DFT results

r2SCAN meta-GGA predicts that Cu2Sr2Si in C2/c, monoclinic (remark: metallic, and in good metals electrons carry most of the heat) has a Pugh's ratio B/G of 1.90, a vl of 3.92 km/s, a transverse acoustic velocity of 2.18 km/s, a vm of 2.43 km/s, a Debye temperature of 255 K and a minimum lattice thermal conductivity of 0.57 W/(m K).
r2SCAN meta-GGA gives SmRhIn2 in Cmcm (remark: metallic, and in good metals electrons carry most of the heat) a Pugh's ratio B/G of 3.12, a vl of 3.83 km/s, a transverse acoustic velocity of 1.82 km/s, a vm of 2.04 km/s, a Debye temperature of 217 K and a minimum lattice thermal conductivity of 0.53 W/(m K).
r²SCAN+U predicts that wadsleyite-type manganese(II) orthogermanate has a Pugh's ratio B/G of 2.51, a vl of 6.87 km/s, a transverse acoustic velocity of 3.51 km/s, a vm of 3.93 km/s, a Debye temperature of 519 K and a minimum lattice thermal conductivity of 1.5 W/(m K). Experimentally, it has a longitudinal speed of sound of 7.2 km/s (polycrystal, 97.9% dense, ultrasonic pulse superposition) and a transverse speed of sound of 3.68 km/s (polycrystal, 97.9% dense, ultrasonic pulse superposition).
r²SCAN+rVV10 gives C13H14N2O3S in P-1, triclinic a Pugh's ratio B/G of 2.42, a vl of 3.79 km/s, a transverse acoustic velocity of 1.96 km/s, a vm of 2.19 km/s, a Debye temperature of 312 K and a minimum lattice thermal conductivity of 0.98 W/(m K).
r2SCAN meta-GGA gives WCrPt6 in P4/mmm (remark: metallic, and in good metals electrons carry most of the heat) a Pugh's ratio B/G of 2.49, a vl of 4.52 km/s, a transverse acoustic velocity of 2.31 km/s, a vm of 2.59 km/s, a Debye temperature of 312 K and a minimum lattice thermal conductivity of 0.83 W/(m K).
r2SCAN meta-GGA predicts that GaCuTiSi in P4/nmm, tetragonal (remark: metallic, and in good metals electrons carry most of the heat) has a Pugh's ratio B/G of 1.55, a vl of 6.24 km/s, a transverse acoustic velocity of 3.68 km/s, a vm of 4.08 km/s, a Debye temperature of 502 K and a minimum lattice thermal conductivity of 1.3 W/(m K).
r²SCAN+rVV10 gives La2GeSe in P4/mmm, tetragonal (remark: metallic, and in good metals electrons carry most of the heat) a Pugh's ratio B/G of 1.75, a vl of 4.39 km/s, a transverse acoustic velocity of 2.50 km/s, a vm of 2.78 km/s, a Debye temperature of 269 K and a minimum lattice thermal conductivity of 0.55 W/(m K).
r2SCAN meta-GGA predicts that La5Sn3S in P63/mcm (remark: metallic, and in good metals electrons carry most of the heat) has a Pugh's ratio B/G of 1.72, a vl of 4.01 km/s, a transverse acoustic velocity of 2.30 km/s, a vm of 2.55 km/s, a Debye temperature of 240 K and a minimum lattice thermal conductivity of 0.48 W/(m K).
r2SCAN meta-GGA predicts that InLaBa in P4/nmm, tetragonal (remark: metallic, and in good metals electrons carry most of the heat) has a Pugh's ratio B/G of 2.39, a vl of 2.55 km/s, a transverse acoustic velocity of 1.32 km/s, a vm of 1.48 km/s, a Debye temperature of 128 K and a minimum lattice thermal conductivity of 0.24 W/(m K).
r2SCAN meta-GGA gives NiFeP in I-4m2, tetragonal (remark: metallic, and in good metals electrons carry most of the heat) a Pugh's ratio B/G of 1.81, a vl of 6.11 km/s, a transverse acoustic velocity of 3.45 km/s, a vm of 3.83 km/s, a Debye temperature of 497 K and a minimum lattice thermal conductivity of 1.4 W/(m K).
r2SCAN meta-GGA predicts that Ir5RuB4 in C2/m, monoclinic (remark: metallic, and in good metals electrons carry most of the heat) has a Pugh's ratio B/G of 2.70, a vl of 5.44 km/s, a transverse acoustic velocity of 2.71 km/s, a vm of 3.04 km/s, a Debye temperature of 400 K and a minimum lattice thermal conductivity of 1.2 W/(m K).
r2SCAN meta-GGA predicts that Zn2Ir3 in R-3m, rhombohedral (remark: metallic, and in good metals electrons carry most of the heat) has a Pugh's ratio B/G of 2.34, a vl of 4.88 km/s, a transverse acoustic velocity of 2.54 km/s, a vm of 2.85 km/s, a Debye temperature of 352 K and a minimum lattice thermal conductivity of 0.96 W/(m K).
r2SCAN meta-GGA predicts that ScMgZrZn in P4mm (remark: metallic, and in good metals electrons carry most of the heat) has a Pugh's ratio B/G of 1.92, a vl of 5.14 km/s, a transverse acoustic velocity of 2.85 km/s, a vm of 3.17 km/s, a Debye temperature of 345 K and a minimum lattice thermal conductivity of 0.80 W/(m K).
r2SCAN meta-GGA gives HfZrZn4 in Immm (remark: metallic, and in good metals electrons carry most of the heat) a Pugh's ratio B/G of 1.52, a vl of 5.04 km/s, a transverse acoustic velocity of 2.98 km/s, a vm of 3.30 km/s, a Debye temperature of 385 K and a minimum lattice thermal conductivity of 0.94 W/(m K).
r2SCAN meta-GGA predicts that Heusler GaTaRu2 has a Pugh's ratio B/G of 1.93, a vl of 5.87 km/s, a transverse acoustic velocity of 3.25 km/s, a vm of 3.62 km/s, a Debye temperature of 442 K and a minimum lattice thermal conductivity of 1.2 W/(m K).
r2SCAN meta-GGA gives GaRu5Sc2Si2 in P4/mbm, tetragonal (remark: metallic, and in good metals electrons carry most of the heat) a Pugh's ratio B/G of 2.34, a vl of 6.21 km/s, a transverse acoustic velocity of 3.24 km/s, a vm of 3.63 km/s, a Debye temperature of 440 K and a minimum lattice thermal conductivity of 1.2 W/(m K).
r2SCAN meta-GGA predicts that Ag2Sr2AsP in P-6m2, hexagonal has a Pugh's ratio B/G of 1.58, a vl of 4.35 km/s, a transverse acoustic velocity of 2.55 km/s, a vm of 2.82 km/s, a Debye temperature of 291 K and a minimum lattice thermal conductivity of 0.63 W/(m K).
r2SCAN meta-GGA predicts that BaMg4Ag4 in I4/m (remark: metallic, and in good metals electrons carry most of the heat) has a Pugh's ratio B/G of 3.09, a vl of 3.55 km/s, a transverse acoustic velocity of 1.69 km/s, a vm of 1.90 km/s, a Debye temperature of 193 K and a minimum lattice thermal conductivity of 0.45 W/(m K).
r²SCAN+rVV10 predicts that Th(C2O4)2·4H2O in C2/c has a Pugh's ratio B/G of 2.63, a vl of 4.10 km/s, a transverse acoustic velocity of 2.06 km/s, a vm of 2.31 km/s, a Debye temperature of 318 K and a minimum lattice thermal conductivity of 0.98 W/(m K).
r2SCAN meta-GGA predicts that Ga4IrRh2Ru in R-3m, rhombohedral (remark: metallic, and in good metals electrons carry most of the heat) has a Pugh's ratio B/G of 2.31, a vl of 5.46 km/s, a transverse acoustic velocity of 2.86 km/s, a vm of 3.20 km/s, a Debye temperature of 400 K and a minimum lattice thermal conductivity of 1.1 W/(m K).
r²SCAN+rVV10 predicts that Ba5As2O2 in Fmmm, orthorhombic has a Pugh's ratio B/G of 3.75, a vl of 3.34 km/s, a transverse acoustic velocity of 1.48 km/s, a vm of 1.67 km/s, a Debye temperature of 157 K and a minimum lattice thermal conductivity of 0.35 W/(m K).
r2SCAN meta-GGA gives Zn5Rh in Cmmm, orthorhombic (remark: metallic, and in good metals electrons carry most of the heat) a Pugh's ratio B/G of 2.87, a vl of 4.62 km/s, a transverse acoustic velocity of 2.25 km/s, a vm of 2.53 km/s, a Debye temperature of 315 K and a minimum lattice thermal conductivity of 0.89 W/(m K).
r2SCAN meta-GGA predicts that BaZnBe2B2O6F2 in P-3, trigonal has a Pugh's ratio B/G of 1.65, a vl of 6.66 km/s, a transverse acoustic velocity of 3.85 km/s, a vm of 4.27 km/s, a Debye temperature of 590 K and a minimum lattice thermal conductivity of 1.7 W/(m K).
r2SCAN meta-GGA predicts that Ti3Cu4Si6 in I4/mmm (remark: metallic, and in good metals electrons carry most of the heat) has a Pugh's ratio B/G of 1.62, a vl of 6.98 km/s, a transverse acoustic velocity of 4.06 km/s, a vm of 4.51 km/s, a Debye temperature of 564 K and a minimum lattice thermal conductivity of 1.5 W/(m K).
r2SCAN meta-GGA predicts that Cu2InBS4 in I-4 has a Pugh's ratio B/G of 2.36, a vl of 5.64 km/s, a transverse acoustic velocity of 2.93 km/s, a vm of 3.28 km/s, a Debye temperature of 377 K and a minimum lattice thermal conductivity of 0.95 W/(m K).
r2SCAN meta-GGA gives VNi2 in Cmcm (remark: metallic, and in good metals electrons carry most of the heat) a Pugh's ratio B/G of 2.47, a vl of 6.43 km/s, a transverse acoustic velocity of 3.30 km/s, a vm of 3.69 km/s, a Debye temperature of 491 K and a minimum lattice thermal conductivity of 1.4 W/(m K).
r2SCAN meta-GGA predicts that Y2TeO6 in P212121, orthorhombic has a Pugh's ratio B/G of 2.10, a vl of 6.43 km/s, a transverse acoustic velocity of 3.47 km/s, a vm of 3.87 km/s, a Debye temperature of 488 K and a minimum lattice thermal conductivity of 1.3 W/(m K).
r²SCAN+U predicts that Mn7P6O24 in P-1, triclinic has a Pugh's ratio B/G of 2.32, a vl of 5.67 km/s, a transverse acoustic velocity of 2.96 km/s, a vm of 3.32 km/s, a Debye temperature of 436 K and a minimum lattice thermal conductivity of 1.3 W/(m K).
r2SCAN meta-GGA predicts that InZn3Sc4 in R-3m, rhombohedral (remark: metallic, and in good metals electrons carry most of the heat) has a Pugh's ratio B/G of 1.78, a vl of 5.15 km/s, a transverse acoustic velocity of 2.92 km/s, a vm of 3.24 km/s, a Debye temperature of 359 K and a minimum lattice thermal conductivity of 0.84 W/(m K).
r2SCAN meta-GGA gives Al3PtRhNiZr3 in P-6, hexagonal (remark: metallic, and in good metals electrons carry most of the heat) a Pugh's ratio B/G of 2.63, a vl of 5.54 km/s, a transverse acoustic velocity of 2.78 km/s, a vm of 3.12 km/s, a Debye temperature of 362 K and a minimum lattice thermal conductivity of 0.94 W/(m K).
r2SCAN meta-GGA predicts that Au12La in I4/mmm, tetragonal (remark: metallic, and in good metals electrons carry most of the heat) has a Pugh's ratio B/G of 6.26, a vl of 3.08 km/s, a transverse acoustic velocity of 1.12 km/s, a vm of 1.27 km/s, a Debye temperature of 141 K and a minimum lattice thermal conductivity of 0.41 W/(m K).
r2SCAN meta-GGA predicts that Ni12FeSi3 in P4/mmm, tetragonal (remark: metallic, and in good metals electrons carry most of the heat) has a Pugh's ratio B/G of 2.02, a vl of 6.79 km/s, a transverse acoustic velocity of 3.71 km/s, a vm of 4.13 km/s, a Debye temperature of 562 K and a minimum lattice thermal conductivity of 1.6 W/(m K).